Computed values

## AlRhO3 (R3m)
r²SCAN results
absolute ratio of negative- to positive-Grüneisen mode contributions to thermal expansion at 300 K, calculated with r²SCAN: 0.00 %
mean linear thermal expansion coefficient at 300 K within the full quasi-harmonic approximation (r2SCAN): 4.8 ×10⁻⁶ K⁻¹

## zinc-blende silicon carbide
r²SCAN results
absolute ratio of negative- to positive-Grüneisen mode contributions to thermal expansion at 300 K, calculated with r²SCAN: 0.00 %
mean linear thermal expansion coefficient at 300 K within the full quasi-harmonic approximation (r2SCAN): 2.5 ×10⁻⁶ K⁻¹
measured: linear thermal expansion coefficient 2.77 10⁻⁶/K (300 K, handbook value)

## thortveitite (scandium disilicate)
r²SCAN results
absolute ratio of negative- to positive-Grüneisen mode contributions to thermal expansion at 300 K, calculated with r²SCAN: 28 %
mean linear thermal expansion coefficient at 300 K within the full quasi-harmonic approximation (r2SCAN): 2.6 ×10⁻⁶ K⁻¹
measured: linear thermal expansion coefficient 5.4 10⁻⁶/K (polycrystal, 295 to 1523 K, dilatometry up to 1250 °C)

## Y3Ni6Al2 (Im-3m)
r²SCAN results
absolute ratio of negative- to positive-Grüneisen mode contributions to thermal expansion at 300 K, calculated with r²SCAN: 0.00 %
mean linear thermal expansion coefficient at 300 K within the full quasi-harmonic approximation (r2SCAN): 12.5 ×10⁻⁶ K⁻¹

## Mn6Sn2CN (P4/mmm)
r²SCAN results
absolute ratio of negative- to positive-Grüneisen mode contributions to thermal expansion at 300 K, calculated with r²SCAN: 0.00 %
mean linear thermal expansion coefficient at 300 K within the full quasi-harmonic approximation (r2SCAN): 14.1 ×10⁻⁶ K⁻¹
Young's modulus times the square of the r2SCAN mean linear thermal expansion coefficient at 300 K: 26.8 J/(m³ K²)